We ran DFT-r2SCAN on Cu2ZnO3 (I-4m2) and found that its maximum atomic magnetic moment μ_max is 0.60 μB. We ran r²SCAN+rVV10 on zirconium diiodide (R-3, rhombohedral) and found that its maximum atomic magnetic moment μ_max is 0.28 μB, its saturation magnetization is 0.04 T and its E(lowest non-FM order) − E(FM) is 23 meV per magnetic atom. When M'-gadolinium tantalate is calculated with r²SCAN+rVV10, the maximum atomic magnetic moment μ_max is 6.87 μB, the saturation magnetization is 0.00 T and the E(lowest non-FM order) − E(FM) is -1 meV per magnetic atom. As measured, GdTaO4 (C2/c) has a saturation moment per atom of 1.147 μB (powder, saturating magnetisation at 2 K and 9 T). We ran DFT-r2SCAN on EuB3O6 (C2/c) (remark: the magnetic order is undecided) and found that its maximum atomic magnetic moment μ_max is 5.97 μB, its saturation magnetization is 0.70 T and its E(lowest non-FM order) − E(FM) is 1 meV per magnetic atom.